{"compound": "tetragonal TaBaRbO₄", "space_group": "P4/nmm, tetragonal", "method": "r²SCAN", "volume [Å3/atom]": 16.3}
{"compound": "monoclinic Mo₄W₂TaTi₂", "space_group": "C2/m, monoclinic", "method": "r²SCAN", "volume [Å3/atom]": 16.0}
{"compound": "trigonal SnGd₂I₂", "space_group": "P3̄m1, trigonal", "method": "r2SCAN+rVV10", "volume [Å3/atom]": 36.0}
{"compound": "triclinic C₁₈H₁₀F₆", "space_group": "P1̄, triclinic", "system": "external pressure of 2 GPa", "experiment": "C18H10F6 (P-1) at ambient pressure: volume 10.45 Å³/atom (183 K, diffraction)", "method": "HSE06+D3", "volume [Å3/atom]": 9.1}
{"compound": "monoclinic Zn₇Pd₄Y₃", "space_group": "C2/m, monoclinic", "method": "r²SCAN", "volume [Å3/atom]": 17.7}
{"compound": "orthorhombic RbPS₃", "space_group": "Immm, orthorhombic", "method": "MACE-MPA-0 (machine-learned potential)", "volume [Å3/atom]": 29.6}
{"compound": "Rb2Li2ThO4", "space_group": "C2/m", "system": "+0.75% biaxial strain in the (010) plane", "method": "r²SCAN", "volume [Å3/atom]": 16.3}
{"compound": "orthorhombic Mn₃P", "space_group": "Cmcm, orthorhombic", "experiment": "Mn3P (I-4): volume 12.13 Å³/atom (diffraction)", "method": "PBEsol", "remark": "not the ground state", "volume [Å3/atom]": 11.0}